Calculated properties

Crystal & Symmetry & System & Functional & Remark & Result \\
\hline
SrIrGe$_{2}$ & R$\bar{3}$m, rhombohedral & - & PET-OMAD-S (machine-learned potential) & - & formation energy -0.56 eV per atom \\
K3Ta2S11 & C2/c & (001) surface, ending in S (out of KS2) over KS (out of KS2) and K & r²SCAN+rVV10 & - & directionally averaged tensile surface stress 0.1 N/m \\
LaIn2SnTe4 & P2/m & - & r²SCAN+rVV10 & - & average Bader charge of La 1.67 e; average Bader charge of In 0.61 e; average Bader charge of Sn 0.67 e; average Bader charge of Te -0.89 e \\
Al$_{2}$(CN$_{2}$)$_{3}$ & R$\bar{3}$c, rhombohedral & - & r2SCAN & - & rms thermal displacement of Al atoms parallel to c at 298 K 0.062 Å; root-mean-square displacement of aluminum perpendicular to the c axis at 298 K 0.075 Å; rms thermal displacement of C atoms parallel to c at 298 K 0.066 Å; root-mean-square displacement of carbon perpendicular to the c axis at 298 K 0.080 Å; rms thermal displacement of N atoms parallel to c at 298 K 0.068 Å; root-mean-square displacement of nitrogen perpendicular to the c axis at 298 K 0.091 Å \\
YTlSSe & P$\bar{6}$m2, hexagonal & - & HSE06 & - & calculated bandgap energy 1.86 eV \\
ScNi4Sn & F-43m & - & r2SCAN & - & shear elastic modulus 66 GPa; elastic modulus 174 GPa \\
Sr$_{2}$NiPdP$_{2}$ & P$\bar{6}$m2, hexagonal & - & r2SCAN & - & number of electrons in occupied 3d states per Ni atom 9.0; Ni 3d-band center vs. E$_{F}$ (occupied states) -1.38 eV; number of electrons in occupied 4d states per Pd atom 9.4; Pd 4d-band center vs. E$_{F}$ (occupied states) -3.38 eV; number of electrons in occupied 3p states per P atom 4.3; P 3p-band center vs. E$_{F}$ (occupied states) -2.86 eV \\
Li$_{4}$Sr$_{3}$Si$_{2}$N$_{6}$ & C2/m, monoclinic & site: Sr1 & PBEsol ΔSCF, scaled to measurement & - & predicted lowest Ce³⁺ 4f → 5d excitation energy 2.55 eV \\
double perovskite LiNd$_{2}$IrO$_{6}$ & - & - & r2SCAN & - & CBM effective mass 4.80 mₑ \\
HgCdTe$_{2}$ & P3$_{2}$21, trigonal & - & HSE06+D3 & - & calculated bandgap energy 1.31 eV \\
zinc-blende MgSe & F$\bar{4}$3m, cubic & N at the Se position (NSe), at the defect's most favorable μ limit & r²SCAN+rVV10 with HSE06 band edges & further charges may be stable & defect formation energy E^f for a mid-gap Fermi level 1.67 eV \\
Hf$_{10}$VSnSb$_{4}$ & I422, tetragonal & - & r2SCAN & - & V/N 21.2 Å³/atom \\
La$_{8}$Zn & I4/mmm, tetragonal & - & r2SCAN & - & imaginary part of the interband dielectric function at 3 eV 7.2; imaginary part of the interband dielectric function at 5 eV 3.5 \\
YPt2B & P6222 & (10-11) surface, ending in half a plane of Y over YPt & r2SCAN & - & Y surface-atom displacement along the outward normal, referenced to the slab center -0.23 Å \\
Ba2AlV2F11 & P32 & - & r²SCAN+U & - & K/μ 2.49; longitudinal sound velocity 4.41 km s⁻¹; S-wave velocity V$_{S}$ 2.25 km s⁻¹; average sound velocity 2.53 km s⁻¹; T$_{D}$ 313 K; minimum phonon thermal conductivity 0.86 W/mK \\
In$_{5}$NP$_{2}$As$_{2}$ & Cm, monoclinic & (010) surface, film 6.1 angstroms in thickness & SevenNet-l3i5 (machine-learned potential) & - & surface energy σ 0.53 J m-2 \\
SrAg$_{2}$SnSi & I4mm, tetragonal & - & r2SCAN & - & imaginary part of the interband dielectric function at 3 eV 13; imaginary part of the interband dielectric function at 5 eV 6.4 \\
NbV$_{2}$Al & P4/mmm, tetragonal & - & r2SCAN & - & magnetization M 0.00 μ_B/atom \\
Na$_{3}$MnGa$_{3}$O$_{8}$ & R$\bar{3}$m, rhombohedral & - & r²SCAN+U & - & Curie-Weiss temperature θ$_{CW}$ -11 K \\
RbBaHgBi & F$\bar{4}$3m, cubic & - & WC & - & CBM effective mass 0.16 mₑ \\
thiospinel CuRh$_{2}$S$_{4}$ & - & - & r2SCAN & - & superconducting pairing gap 0.47 meV; relative spread of the superconducting gap 28 %; London penetration length 130 nm; superconducting coherence length 48 nm; electronic specific heat coefficient γ including electron-phonon enhancement 20 mJ/(K² mol of formula units); density of states at the Fermi level for both spins 0.73 per eV per atom \\
Ba$_{3}$Mg$_{4}$Ag$_{2}$ & C2/m, monoclinic & - & r2SCAN & - & PDOS(E$_{F}$) of barium 5d orbitals per eV per atom of Ba 1.56; PDOS(E$_{F}$) of silver 4d orbitals per eV per atom of Ag 0.031 \\
VTe$_{4}$O$_{12}$ & P1, triclinic & - & r2SCAN & - & electron eff. mass (3° off the (100) normal) 1.2 mₑ; electron effective mass at 4° from the normal to the ac plane 5.3 mₑ; effective electron mass at 4° to the c direction 9.4 mₑ \\
K$_{3}$Ag$_{3}$As$_{2}$ & R$\bar{3}$m, rhombohedral & Mn at the Ag position (MnAg), at the defect's most favorable μ limit & r²SCAN+rVV10 with HSE06 band edges & - & formation energy at the VBM for charge state -1 3.18 eV \\